Calculated properties

| formula | space group | system | functional | result | observed |
|---|---|---|---|---|---|
| O1-NiO2 | P-3m1 | - | rev-vdW-DF2 | calculated smallest direct gap 0.962 eV | - |
| ilmenite-type calcium metastannate | - | shear strain of +1.5% between the [0001] and [1$\bar{1}$00] directions | hybrid DFT (HSE06) | calculated smallest direct gap 5.102 eV; strain energy per atom 0.555 meV atom⁻¹; τ 0.883 GPa | - |
| Ge$_4$STe$_3$ | R3m, No. 160 | biaxial ε$_∥$ = +1%, (0001) plane | hybrid DFT (HSE06) | calculated smallest direct gap 0.403 eV | - |
| NaCNS | Pbcm | - | HSE06@PBE | calculated smallest direct gap 5.384 eV | - |
| cubic double perovskite Ba$_2$ScTaO$_6$ | - | - | hybrid DFT (HSE06) | calculated smallest direct gap 4.660 eV | band gap 4.66 eV (powder, diffuse reflectance) |
| Mg$_4$Hg$_3$S$_6$Se | R3m, No. 160 | under an applied pressure of 1 GPa | DFT (PBEsol) | calculated smallest direct gap 0.218 eV | - |
| Zr$_2$PtNiGe$_2$ | R3m, No. 160 | - | CAM-B3LYP | calculated smallest direct gap 4.160 eV; G$_{VRH}$ 83.06 GPa; Hill-averaged Young's modulus 212.3 GPa; C11 273.0 GPa; C12 107.2 GPa; C13 96.11 GPa | - |
| Ge$_3$Si | I$\bar{4}$2d, No. 122 | (110) slab, film thickness: 11.9 Å, termination: H | HISS | calculated smallest direct gap 1.827 eV | - |
| zinc chromate(VI) | P2/c, No. 13 | - | LDA+U | calculated smallest direct gap 0.802 eV | - |
| rhombohedral BaBiO3 | R-3 | -1% uniaxial strain along [0001] | r2SCAN+D4 | calculated smallest direct gap 1.497 eV | - |
| Cd$_2$Zn$_3$Se$_3$Te$_2$ | R3m, No. 160 | biaxial ε$_∥$ = -0.5%, (11$\bar{2}$0) plane | HISS+SOC | calculated smallest direct gap 0.970 eV; strain energy per atom 0.430 meV atom⁻¹; average of the two in-plane principal stresses (tension taken as positive) -0.504 GPa | - |
| Ba$_3$Lu$_4$O$_9$ | R3, No. 146 | biaxial ε$_∥$ = +2.4%, (10$\bar{1}$0) plane | DFT (LDA) | calculated smallest direct gap 3.176 eV | unstrained Ba3Lu4O9 (R3): band gap 5.64 eV (powder, diffuse reflectance) |
| rock-salt magnesium monosulfide | Fm$\bar{3}$m, No. 225 | - | hybrid DFT (HSE06) | calculated smallest direct gap 4.862 eV | - |
| ZnSc$_2$SnN$_4$ | I$\bar{4}$, No. 82 | - | AM05 | calculated smallest direct gap 2.568 eV | - |
| ScAlCO | R$\bar{3}$m, No. 166 | - | sX-LDA | calculated smallest direct gap 2.076 eV | - |
| α-trisilicon tetranitride | - | - | GW (G₀W₀@r2SCAN) | calculated smallest direct gap 6.624 eV | optical gap 5.6 eV (powder, diffuse reflectance edge) |